Calculated properties

We ran HSE06 on trigonal EuMnTeO6 (#149) and found that its maximum magnitude of the atomic-sphere moment μ(Eu) is 5.97 μB and its maximum magnitude of the atomic-sphere moment μ(Mn) is 3.30 μB. When Li3Zn (P63/mmc) is calculated with LDA, the cell volume per atom is 15 Å³/atom. We ran r²SCAN+D3(BJ) on monoclinic Ga2Te2BrI (#8) and found that its harmonic average of the effective mass of holes over crystal directions is 0.425 m0. We ran r²SCAN+rVV10 shifted to the HSE06 gap on triclinic ordered SnSe1.5S0.5 (#2) and found that its refractive index n (λ → ∞) is 2.85, its ε∞ is 8.14, its refractive index at 589 nm is 3.18, its long-wavelength birefringence is 0.174, its optical anisotropy Δn (589 nm) is 0.200 and its direct-transition absorption onset at α = 1 × 10⁴ cm⁻¹ is 1.77 eV. We ran r²SCAN+U on the (001) facet of thortveitite-type manganese pyroarsenate (terminated by half a layer of Mn, with 2 O beneath, from the bulk band edges) and found that its surface electron affinity χ is 4.1 eV. When trigonal Na2Ni2Co3AlO12 (#157) is calculated with r2SCAN, the modulus of elasticity in shear is 44 GPa and the modulus of elasticity is 110 GPa. We ran HSE06 on a neutral Cl monovacancy in rock-salt potassium chloride (neutral charge state, unpaired electrons: 1) (remark: this method missed its lab check) and found that its formation energy relative to ½ Cl2(g) is 4.67 eV. We ran r2SCAN on HgPb3Te4 (Pm-3m) and found that its GH is 20.76 GPa, its VRH Young's modulus is 53.53 GPa, its isotropic Poisson ratio (VRH) is 0.289, its isotropic aggregate VP is 2.907 km/s, its shear sound speed (polycrystalline) is 1.582 km/s and its elastic-constant Debye temperature TD is 163.2 K. We ran r2SCAN on tetragonal Y-Mg-Cu compound Y3MgCu2 (#123) and found that its formation energy per atom is -0.2 eV/atom. When monoclinic AgPtTeO6 (#15) is calculated with r2SCAN, the K0 is 110 GPa. When N substituting for O in benitoite-type BaSi4O9 (site 6k at 0.4 0.26 0.25) is calculated with HSE06, the zero-phonon line for electron capture in charge state 0 is 4.19 eV, the relaxation energy for electron capture in charge state 0 is 1.45 eV, the average vibrational quantum for electron capture by a centre of charge 0 is 88 meV, the lower bound on the electron–phonon coupling strength (Huang–Rhys S) for electron capture at defect charge 0 is 16.5, the classical ΔEb for nonradiative electron capture at charge 0 is 1.30 eV and the Eem (radiative e⁻ capture, initial charge 0) is 2.75 eV. We ran HSE06 on MgZn3Se3Te (P3m1) (+1% biaxial strain in the (11-20) plane, other dimensions held) and found that its theoretical direct gap Eg,dir is 1.423 eV, its strain energy is 1.964 meV per atom and its mean in-plane normal stress in the tension-positive convention is 1.213 GPa. We ran HSE06 on tetragonal MgBeSi2P4 (#82) and found that its theoretical band gap Eg is 2.0 eV. When monoclinic indium chromium zirconium sulfide In2CrZr2S6 (#12) is calculated with r2SCAN, the cell volume per atom is 24 Å³/atom. When orthorhombic lanthanum scandate (#62) is calculated with HSE06+D3, the cell volume per atom is 13 Å³/atom. Experimentally, it has a volume of 13.31 Å³/atom (diffraction). When ZrTiTe2 (P-6m2) is calculated with r²SCAN+rVV10, the modulus of elasticity in shear is 62 GPa and the modulus of elasticity is 153 GPa.